{"compound": "ordered Mg0.25Zn0.75O", "space_group": "Cm, monoclinic", "method": "Boltzmann equation in r²SCAN", "fraction of the phonon thermal conductivity carried by interband tunneling at 300 K (r2SCAN BTE) [%]": 0.63, "ratio of κ_L in the most conductive direction to that in the least conductive at 300 K (Boltzmann transport, r²SCAN)": 1.21, "κ_lat along the lowest-conductivity axis (T = 300 K, BTE, r²SCAN) [W/(m·K)]": 26.24, "mean ratio of phonon line width to phonon frequency at 300 K (DFT-BTE, r2SCAN) [%]": 0.92, "r2SCAN direction-averaged lattice thermal conductivity κ_L at 300 K [W/(m·K)]": 28.22}
{"compound": "Ba3Si2As4", "space_group": "C2/c", "method": "Boltzmann equation in r²SCAN", "fraction of the phonon thermal conductivity carried by interband tunneling at 300 K (r2SCAN BTE) [%]": 12.51, "ratio of κ_L in the most conductive direction to that in the least conductive at 300 K (Boltzmann transport, r²SCAN)": 1.46, "κ_lat along the lowest-conductivity axis (T = 300 K, BTE, r²SCAN) [W/(m·K)]": 0.97, "mean ratio of phonon line width to phonon frequency at 300 K (DFT-BTE, r2SCAN) [%]": 2.09, "r2SCAN direction-averaged lattice thermal conductivity κ_L at 300 K [W/(m·K)]": 1.14}
{"compound": "FeTiTe", "space_group": "F-43m, cubic", "method": "Boltzmann equation in r²SCAN", "fraction of the phonon thermal conductivity carried by interband tunneling at 300 K (r2SCAN BTE) [%]": 0.48, "ratio of κ_L in the most conductive direction to that in the least conductive at 300 K (Boltzmann transport, r²SCAN)": 1.00, "κ_lat along the lowest-conductivity axis (T = 300 K, BTE, r²SCAN) [W/(m·K)]": 24.16, "mean ratio of phonon line width to phonon frequency at 300 K (DFT-BTE, r2SCAN) [%]": 0.42, "r2SCAN direction-averaged lattice thermal conductivity κ_L at 300 K [W/(m·K)]": 24.2}
{"compound": "RhSbTe", "space_group": "P213, cubic", "method": "Boltzmann equation in r²SCAN", "fraction of the phonon thermal conductivity carried by interband tunneling at 300 K (r2SCAN BTE) [%]": 1.01, "ratio of κ_L in the most conductive direction to that in the least conductive at 300 K (Boltzmann transport, r²SCAN)": 1.00, "κ_lat along the lowest-conductivity axis (T = 300 K, BTE, r²SCAN) [W/(m·K)]": 16.44, "mean ratio of phonon line width to phonon frequency at 300 K (DFT-BTE, r2SCAN) [%]": 0.24, "orientation-averaged phonon thermal conductivity at 300 K from r²SCAN Boltzmann transport calculations [W/(m·K)]": 16.44}
{"compound": "CaGeO3 wollastonite", "space_group": "P-1, triclinic", "method": "Boltzmann equation in r²SCAN", "fraction of the phonon thermal conductivity carried by interband tunneling at 300 K (r2SCAN BTE) [%]": 21.44, "ratio of κ_L in the most conductive direction to that in the least conductive at 300 K (Boltzmann transport, r²SCAN)": 1.37, "r2SCAN phonon thermal conductivity κ_ph in the direction of poorest heat conduction at 300 K [W/(m·K)]": 2.30, "mean ratio of phonon line width to phonon frequency at 300 K (DFT-BTE, r2SCAN) [%]": 3.94, "orientation-averaged phonon thermal conductivity at 300 K from r²SCAN Boltzmann transport calculations [W/(m·K)]": 2.70}
{"compound": "Al4Si3O12", "space_group": "Pnma", "method": "Boltzmann equation in r²SCAN", "fraction of the phonon thermal conductivity carried by interband tunneling at 300 K (r2SCAN BTE) [%]": 16.59, "ratio of κ_L in the most conductive direction to that in the least conductive at 300 K (Boltzmann transport, r²SCAN)": 1.66, "r2SCAN phonon thermal conductivity κ_ph in the direction of poorest heat conduction at 300 K [W/(m·K)]": 4.30, "mean ratio of phonon line width to phonon frequency at 300 K (DFT-BTE, r2SCAN) [%]": 1.43, "orientation-averaged phonon thermal conductivity at 300 K from r²SCAN Boltzmann transport calculations [W/(m·K)]": 5.53}
{"compound": "2H-SnS2", "space_group": "P-3m1, trigonal", "method": "Boltzmann equation in r²SCAN+rVV10", "fraction of the phonon thermal conductivity carried by interband tunneling at 300 K (r2SCAN BTE) [%]": 0.75, "ratio of κ_L in the most conductive direction to that in the least conductive at 300 K (Boltzmann transport, r²SCAN)": 6.95, "κ_lat along the lowest-conductivity axis (T = 300 K, BTE, r²SCAN) [W/(m·K)]": 2.32, "mean ratio of phonon line width to phonon frequency at 300 K (DFT-BTE, r2SCAN) [%]": 1.90, "direction-averaged lattice thermal conductivity κ_L at 300 K from dispersion-corrected r2SCAN [W/(m·K)]": 11.54, "experimental value": "SnS2 (P-3m1): thermal conductivity 3.45 W/(m K) (nanostructure, 16 nm, in the basal plane, 295 K, microfabricated thermoelectric measurement platform)"}
{"compound": "Mg2AsN3", "space_group": "Cmc21", "method": "Boltzmann equation in r²SCAN+rVV10", "fraction of the phonon thermal conductivity carried by interband tunneling at 300 K (r2SCAN BTE) [%]": 0.57, "ratio of κ_L in the most conductive direction to that in the least conductive at 300 K (Boltzmann transport, r²SCAN)": 1.28, "κ_lat along the lowest-conductivity axis (T = 300 K, BTE, r²SCAN) [W/(m·K)]": 40.21, "mean ratio of phonon line width to phonon frequency at 300 K (DFT-BTE, r2SCAN) [%]": 0.60, "orientation-averaged phonon thermal conductivity at 300 K from r²SCAN Boltzmann transport calculations [W/(m·K)]": 44.92}
{"compound": "KTlIn2TeSe3", "space_group": "P4/mbm, tetragonal", "method": "Boltzmann equation in r²SCAN+rVV10", "fraction of the phonon thermal conductivity carried by interband tunneling at 300 K (r2SCAN BTE) [%]": 25.00, "ratio of κ_L in the most conductive direction to that in the least conductive at 300 K (Boltzmann transport, r²SCAN)": 1.53, "κ_lat along the lowest-conductivity axis (T = 300 K, BTE, r²SCAN) [W/(m·K)]": 0.49, "mean ratio of phonon line width to phonon frequency at 300 K (DFT-BTE, r2SCAN) [%]": 3.90, "orientation-averaged phonon thermal conductivity at 300 K from r²SCAN Boltzmann transport calculations [W/(m·K)]": 0.58}
{"compound": "K2Ba2O3", "space_group": "C2/m, monoclinic", "method": "Boltzmann equation in r²SCAN", "fraction of the phonon thermal conductivity carried by interband tunneling at 300 K (r2SCAN BTE) [%]": 11.94, "ratio of κ_L in the most conductive direction to that in the least conductive at 300 K (Boltzmann transport, r²SCAN)": 2.00, "κ_lat along the lowest-conductivity axis (T = 300 K, BTE, r²SCAN) [W/(m·K)]": 1.30, "mean ratio of phonon line width to phonon frequency at 300 K (DFT-BTE, r2SCAN) [%]": 6.22, "orientation-averaged phonon thermal conductivity at 300 K from r²SCAN Boltzmann transport calculations [W/(m·K)]": 1.87, "r²SCAN κ_l,avg at T = 300 K and grain size d = 20 nm [W/(m·K)]": 1.08}
{"compound": "pyrite-type ZnO2", "method": "Boltzmann equation in r²SCAN", "fraction of the phonon thermal conductivity carried by interband tunneling at 300 K (r2SCAN BTE) [%]": 3.49, "ratio of κ_L in the most conductive direction to that in the least conductive at 300 K (Boltzmann transport, r²SCAN)": 1.00, "r2SCAN phonon thermal conductivity κ_ph in the direction of poorest heat conduction at 300 K [W/(m·K)]": 12.9, "mean ratio of phonon line width to phonon frequency at 300 K (DFT-BTE, r2SCAN) [%]": 2.34, "orientation-averaged phonon thermal conductivity at 300 K from r²SCAN Boltzmann transport calculations [W/(m·K)]": 12.86}
{"compound": "Ra2ZrSi2O8", "space_group": "C2/m", "method": "Boltzmann equation in r²SCAN", "fraction of the phonon thermal conductivity carried by interband tunneling at 300 K (r2SCAN BTE) [%]": 8.53, "ratio of κ_L in the most conductive direction to that in the least conductive at 300 K (Boltzmann transport, r²SCAN)": 1.92, "κ_lat along the lowest-conductivity axis (T = 300 K, BTE, r²SCAN) [W/(m·K)]": 1.80, "mean ratio of phonon line width to phonon frequency at 300 K (DFT-BTE, r2SCAN) [%]": 2.96, "r2SCAN direction-averaged lattice thermal conductivity κ_L at 300 K [W/(m·K)]": 2.5}
{"compound": "BaZrN2", "space_group": "P4/nmm", "method": "Boltzmann equation in r²SCAN", "fraction of the phonon thermal conductivity carried by interband tunneling at 300 K (r2SCAN BTE) [%]": 3.60, "ratio of κ_L in the most conductive direction to that in the least conductive at 300 K (Boltzmann transport, r²SCAN)": 1.78, "κ_lat along the lowest-conductivity axis (T = 300 K, BTE, r²SCAN) [W/(m·K)]": 3.20, "mean ratio of phonon line width to phonon frequency at 300 K (DFT-BTE, r2SCAN) [%]": 2.16, "orientation-averaged phonon thermal conductivity at 300 K from r²SCAN Boltzmann transport calculations [W/(m·K)]": 4.86}
{"compound": "InGeAs", "space_group": "Imm2, orthorhombic", "method": "Boltzmann equation in r²SCAN+rVV10", "fraction of the phonon thermal conductivity carried by interband tunneling at 300 K (r2SCAN BTE) [%]": 0.43, "mean ratio of phonon line width to phonon frequency at 300 K (DFT-BTE, r2SCAN) [%]": 0.85}
{"compound": "zircon-type YAsO4", "space_group": "I41/amd, tetragonal", "method": "Boltzmann equation in r²SCAN", "fraction of the phonon thermal conductivity carried by interband tunneling at 300 K (r2SCAN BTE) [%]": 3.33, "ratio of κ_L in the most conductive direction to that in the least conductive at 300 K (Boltzmann transport, r²SCAN)": 1.62, "κ_lat along the lowest-conductivity axis (T = 300 K, BTE, r²SCAN) [W/(m·K)]": 11.11, "mean relative phonon linewidth at 300 K (r2SCAN) [%]": 1.2, "r2SCAN direction-averaged lattice thermal conductivity κ_L at 300 K [W/(m·K)]": 13.4}
{"compound": "Ge3TeSe2", "space_group": "P3m1, trigonal", "method": "Boltzmann equation in r²SCAN+rVV10", "fraction of the phonon thermal conductivity carried by interband tunneling at 300 K (r2SCAN BTE) [%]": 10.20, "ratio of κ_L in the most conductive direction to that in the least conductive at 300 K (Boltzmann transport, r²SCAN)": 2.07, "κ_lat along the lowest-conductivity axis (T = 300 K, BTE, r²SCAN) [W/(m·K)]": 1.23, "mean ratio of phonon line width to phonon frequency at 300 K (DFT-BTE, r2SCAN) [%]": 2.98, "direction-averaged lattice thermal conductivity κ_L at 300 K from dispersion-corrected r2SCAN [W/(m·K)]": 2.11}